Computed values

Q: What does DFT (PBEsol) give for AuCdGaTe₃ in Cm, #8?
A: The lattice constant a is 14.68 Å, the lattice constant b is 4.465 Å, the c lattice constant is 6.300 Å, the density ρ is 6.780 g/cm^3, the nearest-neighbor distance averaged over all atoms is 2.671 Å and the conventional-cell β is 115.3 °.

Q: What does r2SCAN meta-GGA give for CsTl₂NbTe₄ in I4̄2m, #121?
A: The lattice constant a is 8.382 Å, the c lattice constant is 9.278 Å, the density ρ is 5.834 g/cm^3, the nearest-neighbor distance averaged over all atoms is 2.968 Å and the average distance between Tl and its 4 nearest neighbours is 3.381 Å.

Task: estimate the r2SCAN meta-GGA result for TiV₂NiSi₂ in R3̄m, #166.
Answer: lattice constant a 3.727 Å, c lattice constant 23.22 Å, density ρ 4.720 g/cm^3, nearest-neighbor distance averaged over all atoms 2.409 Å and shortest interatomic distance 2.353 Å

Task: estimate the r2SCAN meta-GGA result for Ca₅Cd in P4/mmm, #123.
Answer: lattice constant a 3.916 Å, c lattice constant 14.87 Å, density ρ 2.278 g/cm^3, nearest-neighbor distance averaged over all atoms 3.613 Å and average distance between Cd and its 8 nearest neighbours 3.310 Å

Q: What does r2SCAN meta-GGA give for h-ZrRuP in P-62m (-0.5% biaxial strain in the (11-20) plane)?
A: The lattice constant a is 6.432 Å, the c lattice constant is 3.787 Å, the density ρ is 8.161 g/cm^3, the nearest-neighbor distance averaged over all atoms is 2.537 Å, the distance from ruthenium to the closest atom in its first coordination shell is 2.458 Å and the largest Ru–ligand distance in the first coordination shell is 3.011 Å.
In the lab, unstrained ZrRuP (Fe2P type, P-62m) shows a = 6.459, c = 3.778 Å (298 K).

Q: What does r2SCAN meta-GGA give for an Al-on-Ge substitution (Al_Ge) in Pd₆Ge₂As in P31m, #157 (1 in 12)?
A: The lattice constant a is 6.774 Å, the c lattice constant is 3.428 Å, the average distance from the dopant site to its 9 nearest neighbors is 2.621 Å and the ΔV_atom/V_atom is -0.006 %.

Q: What does r2SCAN+D3(BJ) give for C₁₀H₆N₄O₄ in Fmmm, #69 (at 0.5 GPa)?
A: The lattice constant a is 5.805 Å, the lattice constant b is 8.869 Å, the c lattice constant is 17.11 Å, the density ρ is 1.856 g/cm^3, the nearest-neighbor distance averaged over all atoms is 1.178 Å and the distance from nitrogen to the closest atom in its first coordination shell is 1.053 Å.
Measurements on C10H6N4O4 (Fmmm) find a = 6.117, b = 8.97, c = 17.25 Å (293 K, diffraction, on the paper's own axes).

Task: estimate the DFT (PBEsol) result for InBi in P4/nmm.
Answer: lattice constant a 4.892 Å and c lattice constant 4.882 Å
In experiments on it, a = 5, c = 4.77 Å (PH4I type (B10)).

Q: What does DFT (PBEsol) give for Fe3Sn in P63/mmc (+0.5% uniaxial strain along [1-100])?
A: The lattice constant a is 5.369 Å, the c lattice constant is 4.249 Å, the density ρ is 8.994 g/cm^3, the nearest-neighbor distance averaged over all atoms is 2.498 Å, the distance from tin to the closest atom in its first coordination shell is 2.675 Å and the largest Sn–ligand distance in the first coordination shell is 2.713 Å.
In the lab, unstrained Fe3Sn (DO19, P63/mmc) shows a = 5.46, c = 4.36 Å.

Q: What does AM05 give for β-PbF₂?
A: The lattice constant a is 5.932 Å.
In the lab, PbF2 (Fm-3m) shows a = 5.94 Å (β, fluorite).

Task: estimate the DFT (PBEsol) result for a Cd-on-Ga substitution (Cd_Ga) (site 1 of 5) in ZnIn₄Ga₅ in P1, #1 (1 in 15).
Answer: lattice constant a 5.740 Å, lattice constant b 6.541 Å, c lattice constant 6.860 Å, average distance from the dopant site to its 10 nearest neighbors 2.916 Å and ΔV_atom/V_atom 1.108 %

Q: What does r2SCAN meta-GGA give for a N-on-P substitution (N_P) in B₄PAs₂Sb in Pmm2, #25 (1 in 8)?
A: The lattice constant a is 3.398 Å, the lattice constant b is 3.399 Å, the c lattice constant is 9.671 Å, the average distance from the dopant site to its 4 nearest neighbors is 1.737 Å and the ΔV_atom/V_atom is -1.488 %.

Task: estimate the r2SCAN meta-GGA result for Ag₂ZnGeS₃Te in Cm, #8.
Answer: lattice constant a 7.946 Å, lattice constant b 7.633 Å, c lattice constant 7.312 Å, density ρ 5.131 g/cm^3, nearest-neighbor distance averaged over all atoms 2.376 Å and conventional-cell β 122.6 °

Task: estimate the HSE06 hybrid DFT result for In substituting for Si in petedunnite (CaZnSi2O6) in C2/c (1 in 8).
Answer: lattice constant a 10.19 Å, lattice constant b 9.058 Å, c lattice constant 5.328 Å, average distance from the dopant site to its 4 nearest neighbors 2.065 Å and ΔV_atom/V_atom 4.688 %

Task: estimate the r2SCAN+rVV10 result for Cu₁₂Sb₄S₁₃ in I4̄3m, #217.
Answer: lattice constant a 10.248 Å
Experimentally, it has a = 10.327 Å (tetrahedrite).

Task: estimate the DFT (PBEsol) result for L12 ErPt₃.
Answer: lattice constant a 4.037 Å
Experiment gives it a = 4.05 Å (ordered Cu3Au type).

Task: estimate the r2SCAN meta-GGA result for Fe₄Co₅Ni₇ in P2/m, #10.
Answer: lattice constant a 5.039 Å, lattice constant b 4.987 Å and c lattice constant 6.944 Å

Q: What does revTPSS give for chalcopyrite AgAlTe₂?
A: The lattice constant a is 6.353 Å and the c lattice constant is 12.071 Å.
In the lab, it shows a = 6.3 Å (chalcopyrite, 300 K).

Q: What does r2SCAN meta-GGA give for δ-Ga₂O₃ (at 1.5 GPa)?
A: The lattice constant a is 9.243 Å, the density ρ is 6.308 g/cm^3, the nearest-neighbor distance averaged over all atoms is 1.933 Å, the distance from oxygen to the closest atom in its first coordination shell is 1.928 Å, the largest O–ligand distance in the first coordination shell is 2.039 Å and the dilatation ΔV/V is -0.690 %.
As measured, Ga2O3 (Ia-3) has a = 9.255 Å (film, X-ray diffraction). As measured, Ga2O3 (alpha, R-3c) at ambient pressure has a density of 6.44 g/cm³.

Task: estimate the HSE06 hybrid DFT result for a Bi-on-Te substitution (Bi_Te) in Rb₂KTeH in P4/mmm, #123 (1 in 8).
Answer: lattice constant a 5.633 Å, c lattice constant 5.443 Å, average distance from the dopant site to its 12 nearest neighbors 3.981 Å and ΔV_atom/V_atom 1.208 %

Task: estimate the DFT (PBEsol) result for Sc₃CoIn₂ in P4/mmm, #123.
Answer: lattice constant a 3.200 Å, c lattice constant 11.31 Å, density ρ 6.074 g/cm^3, nearest-neighbor distance averaged over all atoms 2.882 Å, distance from cobalt to the closest atom in its first coordination shell 2.704 Å and largest Co–ligand distance in the first coordination shell 2.704 Å

Task: estimate the SCAN result for 3C-GaP.
Answer: lattice constant a 5.444 Å
Experiment gives it a = 5.451 Å (cubic, 300 K).

Q: What does DFT (PBEsol) give for a (0001) surface slab of MgFe₆Ge₄ (about 13 Å thick (on the ordered crystal's own axes))?
A: The lattice constant a is 4.954 Å, the nearest-neighbor distance averaged over all atoms is 2.459 Å and the out-of-plane distance between the outermost atoms is 11.93 Å.

Task: estimate the DFT (PBEsol) result for Sb substituting for Te in PtSeTe in C2/m (1 in 12).
Answer: lattice constant a 12.17 Å, lattice constant b 3.891 Å, c lattice constant 6.748 Å, average distance from the dopant site to its 3 nearest neighbors 2.674 Å and ΔV_atom/V_atom -0.234 %

Task: estimate the r2SCAN meta-GGA result for Te substituting for I in Ac3O4I in P4/mmm (1 in 4).
Answer: lattice constant a 4.261 Å, c lattice constant 10.17 Å, average distance from the dopant site to its 20 nearest neighbors 4.062 Å and ΔV_atom/V_atom -0.583 %

Task: estimate the r2SCAN meta-GGA result for a Se-on-P substitution (Se_P) (site 2 of 6) in WMo₃P₆As₂ in Cm, #8 (1 in 18).
Answer: lattice constant a 11.37 Å, lattice constant b 3.195 Å, c lattice constant 10.19 Å, average distance from the dopant site to its 5 nearest neighbors 2.507 Å and ΔV_atom/V_atom 0.795 %

Task: estimate the r2SCAN meta-GGA result for HfMoGe in P31m, #157.
Answer: lattice constant a 7.137 Å and c lattice constant 3.486 Å

Task: estimate the r2SCAN meta-GGA result for Cs₂AgAuTe₂ in P6̄m2, #187.
Answer: lattice constant a 4.797 Å, c lattice constant 11.24 Å, density ρ 6.121 g/cm^3, nearest-neighbor distance averaged over all atoms 3.161 Å, distance from tellurium to the closest atom in its first coordination shell 2.770 Å and largest Te–ligand distance in the first coordination shell 2.770 Å

Q: What does r2SCAN meta-GGA give for a Tl-on-Ga substitution (Tl_Ga) (4-fold site) in Sr₂Rh₄ZnGa₃ in C222, #21 (1 in 9)?
A: The lattice constant a is 6.196 Å, the lattice constant b is 6.198 Å, the c lattice constant is 10.02 Å, the average distance from the dopant site to its 4 nearest neighbors is 2.709 Å and the ΔV_atom/V_atom is 1.694 %.

Task: estimate the r2SCAN meta-GGA result for TiPdSi in Pnma.
Answer: lattice constant a 6.335 Å, lattice constant b 3.767 Å and c lattice constant 7.389 Å
When it is measured, a = 6.324, b = 3.779, c = 7.394 Å (quoted from experiment, on the paper's own axes).

Q: What does r2SCAN meta-GGA give for SnSi₈C in R3m, #160 (at 6 GPa)?
A: The lattice constant a is 3.705 Å, the c lattice constant is 46.20 Å, the density ρ is 3.223 g/cm^3, the nearest-neighbor distance averaged over all atoms is 2.208 Å, the distance from silicon to the closest atom in its first coordination shell is 1.866 Å and the largest Si–ligand distance in the first coordination shell is 2.517 Å.

Task: estimate the DFT (PBEsol) result for CaPdCu in Imma, #74.
Answer: lattice constant a 5.080 Å, lattice constant b 5.508 Å, c lattice constant 7.402 Å, density ρ 6.735 g/cm^3 and nearest-neighbor distance averaged over all atoms 2.734 Å